formula  symmetry  case  method  remark  result  experiment
GeSiS3  P2_1/c, No. 14  -  r2SCAN and r2SCAN+rVV10  -  highest polar longitudinal optical phonon frequency 626 cm⁻¹  -
Ag4Rb2S3  C2/m, No. 12  interstitial H atom (H_i), at the chemical potential limit most favorable to the defect  r2SCAN with HSE06 band edges  -  defect formation energy at mid-gap 1.15 eV  -
SnGa2Te  I-42d, No. 122  temperature: 300  r2SCAN+rVV10  -  phonon thermal conductivity κph in the direction where it is highest, from the Boltzmann equation with r2SCAN at room temperature 9.37 W m⁻¹ K⁻¹; average lattice thermal conductivity κL at room temperature without isotope scattering (Boltzmann transport equation, r2SCAN) 9.18 W m⁻¹ K⁻¹; 4-phonon to total scattering rate ratio for heat-carrying modes (phonon BTE, r2SCAN, 300 K) 12.0 %; mean free path above which phonons carry half of the heat at room temperature (Boltzmann transport, r²SCAN) 125.4 nm; κ_lat along the a axis at room temperature from the phonon Boltzmann equation in r2SCAN 9.37 W m⁻¹ K⁻¹; r2SCAN lattice thermal conductivity κL in the b direction at room temperature from the phonon Boltzmann equation 9.37 W m⁻¹ K⁻¹  -
AuO  C2/c, No. 15  -  r2SCAN + spin-orbit coupling  The undoped crystal's own electrons and holes change the coefficient by 10 μV/K or more up to 10²⁰ per cm³ at 300 K, up to 10²¹ at 600 K and up to 10²¹ at 900 K, and the second set's often at heavier doping and lower temperature too. Those values, of which some even have their sign reversed, hang on the overlap, and on giving electrons and holes the same relaxation time. r2SCAN can close a real gap. HSE06 gives these bands a gap of 0.08 eV  intrinsic carrier density at room temperature 4.4e+20 cm⁻³; intrinsic carrier density at 600 K 5.8e+20 cm⁻³; intrinsic carrier density at 900 K 7.6e+20 cm⁻³  -
TiMn2O4  P4_322, No. 95  -  r2SCAN+U  -  volume per atom 11.7 A^3/atom  volume 11.64 Å³/atom (diffraction)
PbNa4O4  P-1, No. 2  interstitial Na (Na_i), at the chemical potential limit most favorable to the defect  r2SCAN with HSE06 band edges  further charges may be stable  ΔEf(q = +1) with the Fermi energy at the VBM -1.61 eV  -
AsCl3  P2_12_12_1, No. 19  -  r2SCAN+rVV10  -  electron band mass 1.30 m₀  -
monoclinic AgO  -  -  r²SCAN  -  B0 76 GPa  -
C14H18Cl2HgN2  P-4b2, No. 117  -  r2SCAN+rVV10  -  effective hole mass parallel to the ab plane 4.3 m₀; mh* (∥ c) 4.9 m₀  -
NaCl-type ScS  -  neutral S-site vacancy (V_S), under sulfur-rich conditions  r²SCAN  -  formation energy before relaxation 4.38 eV; total magnetic moment change ΔM 0.0 μ_B  -
SnNa4GeBr2Cl6  Pm, No. 6  -  r2SCAN+rVV10  -  net magnetic moment μ 0.00 μ_B/atom  -
SrSi7N10  Pc  -  r²SCAN  -  main Raman peak position 94 cm⁻¹; integrated intensity of the strongest Raman line as a percentage of the total 11; Raman scattering efficiency S of the strongest mode 17 ×10⁻⁹ per cm per sr; total Raman scattering efficiency S 150 ×10⁻⁹ per cm per sr; directionally averaged high-frequency permittivity 3.94  -
TaNi2Te2Se  P21/m  -  r2SCAN+rVV10  -  modulus of rigidity (G) 17.7 GPa; E 45.4 GPa; Poisson's ratio σ 0.28; D_calc 7.91 g/cc; bulk modulus B 27.4 GPa; universal anisotropy index A^U 4.5  -
AlFeSc  Amm2, No. 38  -  r2SCAN + spin-orbit coupling  -  net spin magnetization 0.41 T  -
In2BiSe4  I4/m, No. 87  -  r2SCAN+rVV10  -  B0 22 GPa  -
AlNi3Zr2  P6_3/mmc, No. 194  -  r²SCAN  -  B0 159 GPa  -
Ga4ZnP4S  R3m, No. 160  -  PBEsol  -  total (electronic + ionic) dielectric constant 12.0  -
Sc4IrCoPt2  R-3m  -  MACE-MPA-0 (machine-learned potential)  -  E_f -0.96 eV/atom  -
UMnTlS3  Cmcm, No. 63  -  r²SCAN  -  electronic density of states at the Fermi level N(EF) 0.22 per eV per atom  -
C5H9GdN2O8  C222_1, No. 20  -  r2SCAN+rVV10  -  average on-site plus induced spin moment μs per Gd 7 μ_B  -
Au4Sc3Y  R-3m, No. 166  -  r²SCAN  -  mean Bader effective charge QB of Y 1.75 e; mean Bader effective charge QB of Sc 1.65 e; mean Bader effective charge QB of Au -1.67 e  -
CaAu2Sn2  P4/nmm  -  r²SCAN  -  Re εr at 633 nm wavelength -1.5; Im(ε) at 633 nm 13  -
NbTlOBr4  C2, No. 5  applied [010]–[100] shear of +3.6%  r2SCAN+rVV10  -  strain energy per atom 1.308 meV/atom; shear stress 0.430 GPa  -
W3Hf2Si4  P2_1/c, No. 14  -  r²SCAN  -  Vzz at the Hf nucleus -3.03 ×10²¹ V/m²; hafnium electric field gradient (EFG) asymmetry parameter 0.48; magnitude of the Hf quadrupole coupling constant 247 MHz; highest-frequency Hf NQR line 51.6 MHz  -